ilmenite-type manganese titanate was studied in HSEsol, where its Mn spin moment equals 4.13 μB. When it is measured, the ordered moment is 4.55 μB (powder, for Mn, 4.2 K, neutron diffraction).

Within r2SCAN+rVV10, hexagonal lutetium manganite (P6_3cm, hexagonal) is found to have a Mn spin moment of 3.16 μB. As measured, LuMnO3 (P63cm) has an ordered moment of 3.3 μB (for Mn, 10 K, neutron powder diffraction).

Within optB86b-vdW, cubic potassium manganese fluoride is found to have a Mn spin moment of 4.12 μB. Experiment gives KMnF3 (Pm-3m) an ordered moment of 5.1 μB (perovskite, for Mn, neutron diffraction).